[HSE06 hybrid DFT] CaMg(HAsO4)2·2H2O (P-1, No. 2): theoretical minimum direct energy gap = 6.22 eV, theoretical band-gap energy (incl. SOC) = 6.16 eV
[r²SCAN+rVV10] InSn2Se4 (indium tin selenide) (I-42d, No. 122), Sn-119 Moessbauer spectrometry: Sn Mössbauer shift δ (w.r.t. CaSnO3 or SnO2) = 3.17 mm/s, quadrupole splitting ΔE_Q of Sn = -0.20 mm/s, principal component of the electric field gradient at the tin site = 2.10 ×10²¹ V/m², Sn-site field-gradient asymmetry parameter = 0.95
[r²SCAN+rVV10] Fd-3m YNi2(110)/R-3m KTbS2(10-14) stack (remark: this method failed a lab check: work of separation): work per unit area to separate the interface into two free surfaces = 1.37 J m-2
[DFT (PBEsol)] Y2IrAuC (yttrium iridium gold carbide) (P4/mmm, No. 123): cell volume per atom = 18.7 Å³ per atom
[r2SCAN meta-GGA] Ti-Pd-Zn compound Ti4PdZn (P4/mmm, No. 123): room-temperature resistivity = 37.0 μΩ-cm
[OFR2] Nb4Mn4Ru4AlGa3 (P-43m, No. 215): magnetization M = 0.24 μ_B/atom
[r²SCAN shifted to the HSE06 gap] Ca2CuP (calcium copper phosphide) (P2_1/m, No. 11): refractive index extrapolated to infinite wavelength = 3.96, clamped-ion dielectric permittivity ε(∞) = 15.7, n(589 nm) = 3.32, optical birefringence (λ → ∞) = 0.494, optical anisotropy Δn (589 nm) = 1.790, direct absorption onset at α = 1 μm⁻¹ = 0.63 eV
[r2SCAN meta-GGA] CeSmN2 (R-3m): Ce 5d projected DOS at the Fermi level (states/eV per Ce atom) = 0.17, Ce 4f projected DOS at the Fermi level (states/eV per Ce atom) = 1.55, Sm 5d projected DOS at the Fermi level (states/eV per Sm atom) = 0.27, N 2p projected DOS at the Fermi level (states/eV per N atom) = 0.032
[optB88-vdW] Zr-Ta-Al compound ZrTa3Al2 (Fmm2, No. 42): mean density of states in a window of roughly ±0.2 eV centred on E_F = 0.498 states/eV per atom
[HSE06 hybrid DFT] h-boron nitride, C-C pair (C_B–C_B): double donor level (+2/+1) above E_v = 2.08 eV, double donor level (+2/+1) below E_c = 3.48 eV, donor level (+1/0) above E_v = 3.79 eV, donor ionization energy (+1/0) = 1.76 eV, acceptor ionization energy (0/-1) = 5.25 eV, acceptor level (0/-1) below E_c = 0.30 eV
[r2SCAN meta-GGA] Mg2OsH6 (magnesium osmium hydride) (Fm-3m, No. 225): per-atom electron population of the occupied Os(5d) states = 7.6, normalized first moment of the occupied Os 5d projected density of states about the VBM = -1.46 eV, per-atom electron population of the occupied H(1s) states = 1.3, normalized first moment of the occupied H 1s projected density of states about the VBM = -3.57 eV
[r2SCAN meta-GGA] Co-Ir-Pt compound Co5IrPt6 (Immm, No. 71): density of states at the Fermi energy including spin-orbit interaction = 0.60 per eV per atom, cohesive energy with SOC = 5.13 eV per atom
[AFQMC on the volume (with the RPA's size correction)] BaAgP (barium silver phosphide) (P6_3/mmc, No. 194): AFQMC bulk modulus = 60.2 GPa, V_0 (AFQMC) = 25.64 Å³ per atom, AFQMC volume correction = -0.3 %; vs lab value: volume 25.76 Å³/atom (diffraction)
[r2SCAN meta-GGA] Sc-Ru-Ag compound Sc2RuAg3 (P4/mmm, No. 123), (0 0 1) face, terminated by half a layer of Ag, with Ag and Sc beneath: mean of the two principal surface stresses (tension positive) = 1.3 N/m
[r²SCAN+rVV10] La2CoGaO6 (R-3): heat of formation = -2.84 eV per atom
[r2SCAN meta-GGA] Fe5Ir (Cmmm): g(E_F) = 0.55 per eV per atom